Calculated properties

Zr6Co5Ir (Cmmm)
functional: r2SCAN + spin-orbit coupling
magnetic anisotropy constant: 0.29 MJ/m³
magnetic anisotropy energy: 0.074 meV per magnetic atom
magnetic anisotropy field: 2.2 T
magnetic hardness parameter: 1.79
bound on the energy product: 23 kJ/m³
spin magnetisation: 0.34 T

tetragonal K$_{2}$PF$_{5}$ (I4mm)
functional: DFT-PBEsol
calculated smallest direct gap: 4.974 eV

3R-WS2 (R3m)
functional: DFT-r2SCAN
refractive indices for light polarised (across c): 3.652
refractive indices for light polarised (along c): 2.342
expt.: WS2 (P63/mmc): refractive index = 3.75 (at 1550 nm, in the basal plane, spectroscopic ellipsometry); WS2 (layered, uniaxial, P63/mmc): refractive index = 2.44 (at 1550 nm, along c, spectroscopic ellipsometry)

D024 TiPt$_{3}$ (P6$_{3}$/mmc)
functional: DFT-r2SCAN
bulk modulus: 259 GPa

tetragonal MgZn$_{2}$O$_{3}$ (I$\bar{4}$m2), -0.75% biaxial strain in the (110) plane
functional: rigid-ion Morse (force field)
energy relative to the unstrained cell: 0.317 meV/atom
mean in-plane stress, positive in tension: -0.584 GPa

tetragonal Zr$_{4}$NO(110) (I4$_{1}$md), 5.4 Å film
functional: vdW-DF3-opt2
density of states within about 0.2 eV of the Fermi level: 1.345 states/eV per atom

monoclinic BaPbHfZrO$_{6}$ (Cm)
functional: DFT-r2SCAN
mean electron effective mass: 0.45 m_e

triclinic C$_{10}$H$_{16}$N$_{10}$OS$_{2}$ (P$\bar{1}$)
functional: DFT-HSE06
calculated least direct gap: 3.21 eV
calculated band gap with spin-orbit coupling: 3.15 eV

tetragonal CaY$_{4}$Sb$_{4}$Te (I4/mmm)
functional: DFT-r2SCAN
net magnetic moment: 0.00 μB/atom

monoclinic Sr$_{5}$SnTe$_{6}$ (C2/m)
functional: r2SCAN+rVV10
elastic constant (C44): 32.9 GPa
elastic constant (C55): 32.9 GPa
elastic constant (C66): 23.9 GPa
elastic constant (C15): -12.6 GPa
elastic constant (C25): 12.6 GPa
elastic constant (C35): 0.0 GPa

Ta4W3Cr (P4/mmm)
functional: DFT-r2SCAN
states at Fermi level with spin-orbit coupling: 0.75 per eV per atom
cohesive energy with spin-orbit coupling: 7.08 eV/atom

monoclinic Bi$_{3}$GaO$_{6}$ (P2$_{1}$/c)
functional: DFT-r2SCAN
formation energy: -1.38 eV/atom